Task: estimate the B3LYP result for orthorhombic CsGeB$_{3}$O$_{7}$ [Pna2$_{1}$] (using the r²SCAN-relaxed structure).
Answer: theoretical bandgap energy 6.97 eV
Measurements on it find a band gap of 5.76 eV.

Q: What does DD-r2SCANH with spin-orbit coupling give for monoclinic V(AsO$_{3}$)(O$_{2}$) [Cc]?
A: The theoretical bandgap energy is 4.31 eV.

Q: What does HSE06 give for BaEu2Ti2O7 [I4/mmm]?
A: The theoretical bandgap energy is 0.55 eV.

Q: What does HSE06 give for RbFeIrO6 [C2]?
A: The theoretical bandgap energy is 1.66 eV.

Task: estimate the HSE06 result for cubic FeSi (iron monosilicide) [Pm$\bar{3}$m] (+3% equibiaxial strain in (001), other strain components zero).
Answer: theoretical bandgap energy 0.00 eV
When unstrained FeSi (cubic B20, P213) is measured, the band gap is 0.07 eV (single crystal, infrared reflectivity).

Task: estimate the DD-r2SCANH result for trigonal CsCaSbCl$_{6}$ [P312] (+0.5% (0001) biaxial strain).
Answer: theoretical bandgap energy 5.98 eV

Q: What does HSE06 give for cubic Bi$_{2}$O$_{3}$ (bismuth(III) oxide) [Fd$\bar{3}$m]?
A: The theoretical bandgap energy is 3.92 eV.
Experiment gives Bi2O3 (α, monoclinic, P21/c) a band gap of 2.85 eV.

Task: estimate the r²SCAN result for tetragonal EuRu$_{2}$GeAs [I4mm].
Answer: theoretical bandgap energy 0.00 eV

Task: estimate the SG4 result for orthorhombic SrRh$_{2}$SiGe [Fmm2] (Fmm2 ordering).
Answer: theoretical bandgap energy 0.00 eV

Q: What does r2SCAN+rVV10 give for tetragonal GaPaTe [I4/mmm]?
A: The theoretical bandgap energy is 0.00 eV.

Task: estimate the rev-vdW-DF2 result for trigonal NiSb$_{4}$Te$_{7}$ [P$\bar{3}$m1] (pressurized to 8 GPa).
Answer: theoretical bandgap energy 0.00 eV

Q: What does r2SCAN+rVV10 give for PaHICl [R3m]?
A: The theoretical bandgap energy is 0.00 eV.

Task: estimate the r2SCAN+SOC result for tetragonal Ta$_{2}$NbMo$_{3}$ [P4/mmm].
Answer: theoretical bandgap energy 0.00 eV

Q: What does r2SCAN0 give for orthorhombic Lu$_{2}$SSe$_{2}$ [Immm]?
A: The theoretical bandgap energy is 2.72 eV.

Task: estimate the HSE06 result for monoclinic Rb$_{3}$CeEr$_{2}$S$_{6}$ [C2/m] (remark: 4f levels left out).
Answer: theoretical bandgap energy 2.97 eV

Task: estimate the HSE06 result for LaZrScSi [C2/m] (2 + 2 superlattice).
Answer: theoretical bandgap energy 0.00 eV